First-principles data

formula; symmetry; case; functional; remark; result; experiment
Ta₂NbN₃; P6̄2c; -; PET-OMat-S (machine-learned potential); -; "arithmetic mean of the Voigt and Reuss shear moduli 175.1 GPa; VRH-averaged elastic modulus E 440.3 GPa; maximum zone-centre phonon frequency ω_max of the modelled cell 663.8 1/cm; formation energy referenced to the P6̄2m phases of TaN and NbN 5.563 meV per atom; isotropic Poisson ratio (VRH) 0.258; polycrystalline longitudinal sound velocity 6.737 km s⁻¹"; -
La₂O₂(SeO₄); C2/c; temp. 600 K; DFT-r2SCAN; -; "median mean free path (MFP) of heat-conducting phonons 7.9 nm; median group speed of heat-conducting phonon modes 2.4 km s⁻¹; median lifetime of heat-carrying phonons 2.9 ps"; -
P-6m2 MoP(10-11) on P6/mmm TaB2(10-11); -; -; r2SCAN+rVV10; -; "work of separation 3.67 J m-2; shortest nearest-neighbor distance across the interface 2.32 Å; Φ(film) − Φ(substrate) 0.126 eV"; -
YbHgSn; P6₃mc; biaxial ε∥ = -2%, (0001) plane; DFT-r2SCAN; -; "a-axis length 4.727 Å; c-axis lattice parameter 7.806 Å; D_calc 10.82 g/cm3; mean nearest-neighbour distance 2.922 Å; shortest Sn–neighbor distance in the first coordination shell 2.839 Å; maximum distance from Sn to its first-shell neighbors 3.520 Å"; -
La₂ScRh₄Si₃; P4̄m2; -; DFT-r2SCAN; -; "absorption cross section per particle volume (C_abs/V) for a small sphere immersed in water, 400 to 700 nm 13 μm²/μm³; absorption cross section per particle volume (C_abs/V) for a small sphere immersed in water, 700 to 1350 nm 6.8 μm²/μm³"; -
Y2MgZrN; P4/mmm; -; DFT-r2SCAN; -; "Bader volume averaged over Y sites 19.3 Å³; Bader volume averaged over Mg sites 19.1 Å³; Bader volume averaged over Zr sites 34.3 Å³; Bader volume averaged over N sites 15.3 Å³"; -
YHfP2; R-3m; -; DFT-r2SCAN; -; "spectral position of the reflectivity minimum 700 nm; reflectivity at the dip 27 %"; -
LiIr; P6̄m2; -; DFT-r2SCAN; -; "total DOS at the Fermi energy calculated with SOC 0.61 per eV per atom; cohesive energy per atom with spin-orbit coupling (SOC) 4.25 eV atom⁻¹"; -
Cu₂GeTe₃ (101) on K₃Bi (101̄0); -; -; r2SCAN+rVV10; -; "shortest nearest-neighbor distance across the interface 2.62 Å; interface dipole (ID) 2.31 eV"; -
NpPuO6; P-1; -; r2SCAN+rVV10; -; calculated band gap 0.62 eV; -
C₁₈H₂₄N₆NiS₄; C2; -; DFT-HSE06; -; calculated band gap 2.84 eV; -
lanthanum scandate; P4₂mc; -; DFT-r2SCAN; -; calculated band gap 4.32 eV; LaScO3 (Pnma): band gap 6.0 eV (onset of optical conductivity)
Cd₄SSeTe₂; Pmm2; -; r2SCAN+rVV10; -; DOS within ~0.2 eV of EF 0.229 states/eV per atom; -
ZnAl₂SiN₄; I4̄2m; -; DFT-r2SCAN; -; optical dielectric constant calculated with r2SCAN 4.56; -
Zr₂As₂TeS; Imm2; -; DFT-r2SCAN; -; "total solar absorptance of an opaque surface 53 %; visible light transmission (VLT) through a 10 nm film 31 %; hyperbolic window width 0.00 eV; average interband ε₂ between 800 and 2500 nm 21"; -
Cs₂ZnSn₃Se₈; P2₁2₁2₁; -; DFT-HSE06; it relaxed far from the starting structure; calculated band gap 2.35 eV; band gap 2.12 eV (orthorhombic)
ErCoC; P4₂/mmc; -; DFT-r2SCAN; -; "Bader volume averaged over Er sites 14.6 Å³; Bader volume averaged over Co sites 16.4 Å³; Bader volume averaged over C sites 13.2 Å³"; -
DyInCu₃Au; R3m; -; DFT-PBEsol; -; magnetic moment per atom 0.81 Bohr magnetons per atom; -
V₂O₃(SeO₃)₂; P2₁/c; O vacancy (Vac(O)), 4e site (0.06, 0.54, 0.84); r2SCAN+rVV10 with HSE06 band edges; further charges may be stable; "zero-phonon line for hole capture in charge state 0 1.94 eV; Franck–Condon shift for hole capture at charge 0 1.13 eV; ⟨ħω⟩ (h⁺ capture, initial q = 0) 49 meV; ΔEb (classical, nonradiative hole capture, q = 0) 0.15 eV; luminescence band maximum for radiative capture of a hole by the defect with charge 0 0.81 eV; free-to-bound emission linewidth at 300 K (hole capture in charge state 0) 0.65 eV"; -
CaNi₄P₂; R3̄m; -; DFT-r2SCAN; -; "reflectivity at 450 nm 45 %; reflectivity at 550 nm 50 %; reflectivity at 633 nm 56 %; reflectivity at 650 nm 56 %"; -
Co8GaGe7; R3; -; DFT-r2SCAN; -; bulk elastic modulus 164 GPa; -
FePd₂; I4/mmm; -; DFT-r2SCAN; -; E_form -0.15 eV atom⁻¹; -
CsBiHgTe₃; Cmcm; -; r2SCAN+rVV10; -; "hull distance 0.0 meV per atom; energy of cohesion 2.51 eV atom⁻¹; D_calc 6.87 g/cm3; spin-orbit-corrected formation energy per atom -0.544 eV atom⁻¹"; -
HfTaNb; Imma; -; HISS+SOC; -; volume per atom 19.9 Å^3/atom; -
grossite (CA2); -; (110) surface, half a layer of O termination above Al and CaO₂, from the bulk band edges; DFT-HSE06; -; E_vac − E_CBM 1.33 eV; -
tusionite (MnSn(BO₃)₂); -; -; HSE06 (on a learned potential's structures, which DFT didn't relax again where its forces were small, with any size correction from that potential's own relaxations, and in HSE06's lattice); here with no correction for the supercell's size; Em (Cu_i, lowest-barrier path, HSE06) 0.155 eV; -
isoferroplatinum (FePt₃); -; -; DFT-r2SCAN; -; "interband contribution to ε2 at 3 eV 17; interband contribution to ε2 at 5 eV 5.3"; -
amorphous 47.7SiO₂-38.6MgO-13.6Sc₂O₃ (mol%); -; -; a learned potential; -; "mass density ρm 2.897 g/cm3; atom density 79.864 atoms/nm³; mean coordination of the cations 4.727"; -
Ag₃SbTe₄; C2/m; -; r2SCAN+rVV10, for the best-conducting or the mean polarisation; above a zero of ε1 at 2.11 eV that is too damped to count; lowest plasmon energy for the most conductive or the average polarisation 14.87 eV; -
Cu2Au3Ge; P4/mmm; -; DFT-r2SCAN; -; "ħω_p 6.74 eV; RMS Fermi velocity 10.0 ×10⁵ m/s; resistivity–mean free path product (ρλ) 11.3 ×10⁻¹⁶ Ω m²; lowest free-carrier plasma energy 6.74 eV; largest intraband plasma frequency 6.75 eV; resistivity × MFP along the best axis 10.9 ×10⁻¹⁶ Ω m²"; -
m-zirconium oxide; -; complex of Zr-site Ca and Zr-site Ti (Ca(Zr)–Ti(Zr)); DFT-HSE06; "the host may rearrange around Ca_Zr–Ti_Zr(+1); a lower state of Ca_Zr–Ti_Zr(+1) may be missing; the host may rearrange around Ca_Zr–Ti_Zr(0)"; "(+/0) donor level above the valence band 0.75 eV; (+/0) donor level below the conduction band 4.46 eV"; -
BaLaAuSe3; P21/m; -; r2SCAN+rVV10; -; "occupied Au 5d band centre relative to the VBM -3.68 eV; occupation n_4p per Se atom 4.9; occupied Se 4p band centre relative to the VBM -2.40 eV"; -